half-Heusler TiPtSn was studied in DFT (PBEsol), where its volume equals 19.4 Å³/atom. In experiments on it, the volume is 19.48 Å³/atom (diffraction).

tetragonal Li$_2$BeF$_4$ (space group I$\bar{4}$2m) was studied in r2SCAN+rVV10, where its volume equals 10.5 Å³/atom. Measurements on Li2BeF4 (R-3) find a volume of 10.82 Å³/atom (diffraction).

Within DFT (PBE), zinc-blende AlP (space group F-43m) (+1% uniaxial strain along [001]) is found to have a volume of 21.0 Å³/atom.

Within PET-OMAD-S (machine-learned potential), Ti2AlN (space group P63/mmc) (at 5 GPa) is found to have a volume of 12.5 Å³/atom.

Within LAK, L12 TiAl$_3$ (space group Pm$\bar{3}$m) is found to have a volume of 15.6 Å³/atom.

cubic Sc$_3$PbSe$_4$ (space group Pm$\bar{3}$m) was studied in PET-OMAD-S (machine-learned potential), where its volume equals 22.0 Å³/atom.

Within r2SCAN meta-GGA, orthorhombic Zn$_2$NBr (space group Pna2$_1$) is found to have a volume of 18.0 Å³/atom.

Within r2SCAN meta-GGA, orthorhombic SrCaAu$_2$Bi (space group Amm2) is found to have a volume of 27.0 Å³/atom.

trigonal MnSiTeO$_6$ (space group P312) was studied in r2SCAN+U+rVV10, where its volume equals 10.7 Å³/atom.

orthorhombic Sc$_2$InYN$_4$ (space group Cmmm) was studied in PET-OMAD-S+D3(BJ) (machine-learned potential), where its volume equals 12.0 Å³/atom.

Y3Os (space group Pnma) was studied in r2SCAN meta-GGA, where its volume equals 26.9 Å³/atom.

tetragonal K$_4$ZrTe$_4$ (space group P$\bar{4}$2$_1$c) was studied in DFT (PBE), where its volume equals 43.9 Å³/atom.

PbSnO3 (space group R3c) was studied in r2SCAN meta-GGA, where its volume equals 13.7 Å³/atom. Measurements on PbSnO3 (Fd-3m) find a volume of 15.39 Å³/atom (diffraction).

CrB-type ScSi (space group Cmcm) was studied in r2SCAN meta-GGA, where its volume equals 18.1 Å³/atom.

Within DFT (PBE), tetragonal CaY$_3$H$_5$ (space group P4/nmm) (spin-paired calculation) is found to have a volume of 16.4 Å³/atom.

Within r2SCAN meta-GGA, rhombohedral Lu$_3$Ir$_2$ (space group R$\bar{3}$) is found to have a volume of 21.8 Å³/atom.